1. MgZr2Ru5Si2 in P4/mbm, No. 127: r2SCAN imaginary part of the dielectric constant due to interband transitions at 0.5 eV 62, imaginary part of the dielectric constant due to interband transitions at 0.75 eV 24, imaginary part of the dielectric constant due to interband transitions at 1 eV 19, imaginary part of the dielectric constant due to interband transitions at 1.25 eV 16, imaginary part of the dielectric constant due to interband transitions at 1.5 eV 22, imaginary part of the dielectric constant due to interband transitions at 2 eV 22
2. PtTe in R-3m, No. 166, +0.8% (0001) biaxial strain: HISS DOS within ~0.2 eV of EF 0.370 states/eV per atom, average vF 9.670 10⁵ m/s
3. Fd-3m HfMo2(100) on I4/mmm Na3PaF8(001): r²SCAN+rVV10 minimum interfacial distance 2.31 Å, interface dipole potential step ΔV 2.44 eV
4. α-Ta, -0.5% (111) biaxial strain: optB86b-vdW basal-plane resistivity scaling figure of merit (ρ0λ) 4.181 10⁻¹⁶ Ω m², out-of-plane (c-axis) ρλ product 4.149 10⁻¹⁶ Ω m², elastic strain energy 0.800 meV/atom, average in-plane normal stress (+ tensile, − compressive) -1.422 GPa
5. BaAg2(10-12) in P6/mmm, No. 191: r2SCAN specific surface energy 0.6 J m⁻²
6. Sr3Fe2O5 in Cmmm: r2SCAN mean local plus induced spin moment per Fe atom 3.88 μ_B
7. UO2Br in Cmcm, No. 63, uniaxial [100] strain of +2.4%: vdW-DF2 mean atomic volume 23 Å3/atom; vs measured: unstrained UO2Br (Cmcm): volume = 20.63 Å³/atom (diffraction)
8. Zr4Rh7Si6 in Im-3m, No. 229: r2SCAN mean atomic volume 15 Å3/atom
9. Hg2SeS in I-42d, No. 122, electron carriers: HSE06+SOC S (900 K, doping 1e+18 cm⁻³) -65 μV K⁻¹, S (900 K, doping 1e+19 cm⁻³) -88 μV K⁻¹
10. Mg2Cd2ZnS5 in I-4m2, No. 119: PBEsol bulk modulus K 63 GPa
11. delafossite PdCoO2 in R-3m, +0.5% uniaxial strain along [0001]: r2SCAN DOS within ~0.2 eV of EF 0.125 states/eV per atom, polarization-averaged intraband plasma energy 3.739 eV, in-plane Drude plasma frequency 4.575 eV, direction-averaged ρλ 23.26 10⁻¹⁶ Ω m², basal-plane resistivity scaling figure of merit (ρ0λ) 15.54 10⁻¹⁶ Ω m², elastic strain energy 0.401 meV/atom; vs measured: PdCoO2 (R-3m): plasma energy = 4.13 eV (in the basal plane, at 295 K, from the optical conductivity, on a single crystal); unstrained PdCoO2 (R-3m): plasma energy = 4.09 eV (single crystal, in the basal plane, Drude fit to the optical conductivity)
12. Ca4Bi2O in I4/mmm, No. 139, [100], [001] shear strain component = +1.5%: PBEsol (remark: without LO-TO splitting) highest phonon wavenumber at q = 0 (without LO–TO splitting) 313 cm^-1
13. Ga2Sb in P63/mmc, No. 194, uniaxial [0001] strain of -1.2%: HSE06 lowest ω_opt(Γ) (< 0 if imaginary) -34.14 cm^-1
14. Sc2O2S in P63/mmc, N on S's site: r²SCAN with HSE06 band edges trap level Et − Ev (0/-1) 1.15 eV, trap depth Ec − Et (0/-1) 2.04 eV
15. SrCaS6 in C2, holes: r²SCAN+SOC S (600 K, doping 1e+18 cm⁻³) 555 μV K⁻¹, S (600 K, doping 1e+19 cm⁻³) 358 μV K⁻¹, S (600 K, doping 1e+20 cm⁻³) 174 μV K⁻¹, S (600 K, doping 1e+21 cm⁻³) 54 μV K⁻¹
16. monoclinic HfO2 in P21/c, No. 14, complex of a carbon-for-oxygen substitution and fluorine in an interstitial position: HSE06 (remark: C_O–F_i(+3) can rearrange into a lower defect; C_O–F_i can rearrange into a lower defect; F_i can rearrange into a lower defect) binding energy for Fermi energy at mid-gap (positive = bound) 2.20 eV
17. AgH3NBr(010) in P21/m, No. 11, 8.9 Å thin film: PET-OMat-S (machine-learned potential) specific surface energy 0.1 J m⁻²
18. AlTc3O12 in R3c, No. 161: r2SCAN principal EFG component Vzz at the Al site -0.139 ×10²¹ V/m², η of the EFG at Al 0.00, Al quadrupolar coupling constant CQ (absolute value) 0.494 MHz, highest zero-field quadrupole resonance frequency of the Al nuclei 0.148 MHz, principal EFG component Vzz at the Tc site -4.85 ×10²¹ V/m², η of the EFG at Tc 0.23
19. Co7Ag in Fm-3m, on the lattice of Rh7Ag: r2SCAN mean nearest-neighbour (NN) spacing 2.712 Å, average Co-site bond length (12 nearest neighbors) 2.712 Å
20. SrMnRuAs2(101) in I-4m2, No. 119, Mn-terminated, with As beneath and, on the other side, Sr-terminated, with Ru beneath: r2SCAN avg. surface energy γs 1.08 J m⁻², directionally averaged mean tensile surface stress f 0.5 N/m
21. orthorhombic BiFeO3: r²SCAN+U maximum on-site magnetic moment 3.95 μ_B, magnetization 0.00 T, energy gain of the FM state over the most stable alternative spin configuration -197 meV per magnetic atom; vs measured: BiFeO3 (R3c): saturation magnetisation = 0.03213 T (298 K, weak ferromagnetism of thin film, fields up to 10 kOe, VSM); BiFeO3 (R3c): ordered moment = 3.9 μB (for Fe, give or take 0.2, including the spin that spreads onto neighbouring oxygen, at 5 K, by inelastic neutron scattering, on a single crystal)
22. CaLa2MgN in P4/mmm, No. 123: r²SCAN+rVV10 unscreened plasma energy of the conduction electrons 3.28 eV, minimum unscreened ħω_p over polarizations 3.17 eV, lowest plasmon energy 10.47 eV, LSPR quality factor −ε′/ε″ (λ = 633 nm) 0.02, solar absorptance at zero transmittance 48 %, luminous transmittance of a 10 nm thick film 36 %
23. GeSi2(100) in P21/m, No. 11, H-terminated 11.0 Å slab: r2SCAN E_vac − E_VBM 5.0 eV
24. Sm2Rh3Ge in R-3m, No. 166: r2SCAN C11 233 GPa, C12 75.9 GPa, C13 104 GPa, C33 266 GPa, C44 26.5 GPa, C14 3.1 GPa
25. Cs6PbS4 in P63mc, No. 186: r²SCAN+rVV10 average phonon frequency of the Cs atoms 55 cm^-1, average phonon frequency of the Pb atoms 72 cm^-1, average phonon frequency of the S atoms 142 cm^-1
26. MgHg7S4Se4 in P3m1, No. 156: LDA (remark: doubtful: it includes the strain energy of another functional's geometry) formation enthalpy -0.4 eV atom⁻¹
27. HfNi2Si2 in I4/mmm: r2SCAN unscreened plasma energy of the conduction electrons 5.49 eV, minimum unscreened ħω_p over polarizations 4.78 eV, lowest plasmon energy 18.83 eV, solar absorptance at zero transmittance 45 %, luminous transmittance of a 10 nm thick film 32 %, hyperbolic bandwidth 0.00 eV
28. Sr/Si(110): r2SCAN specific interfacial energy -0.31 J m⁻²
29. Fe2ZnAl3 in P4/mmm, No. 123: r2SCAN 3d-projected electron count per Fe site in the occupied bands 7.1, band center ε_3d − EF of occupied Fe states -1.65 eV, 3d-projected electron count per Zn site in the occupied bands 9.9, band center ε_3d − EF of occupied Zn states -8.13 eV, 3p-projected electron count per Al site in the occupied bands 2.5, band center ε_3p − EF of occupied Al states -4.17 eV
30. NaPmSe2 in R-3m, No. 166: r²SCAN+rVV10 valence-band hole effective mass within the ab plane 1.3 m_0, hole eff. mass (c direction) 0.82 m_0
31. LaRh6SiSb3 in P-6m2: r2SCAN imaginary part of the dielectric constant due to interband transitions at 0.5 eV 31, imaginary part of the dielectric constant due to interband transitions at 0.75 eV 26, imaginary part of the dielectric constant due to interband transitions at 1 eV 20, imaginary part of the dielectric constant due to interband transitions at 1.25 eV 20, imaginary part of the dielectric constant due to interband transitions at 1.5 eV 24, imaginary part of the dielectric constant due to interband transitions at 2 eV 22
32. MgZrSnO4 in Pnma: r²SCAN+rVV10 volumetric mass density 5.49 g/cm³, ΔE vs. competing phases 188 meV/atom, E_coh per atom 5.96 eV atom⁻¹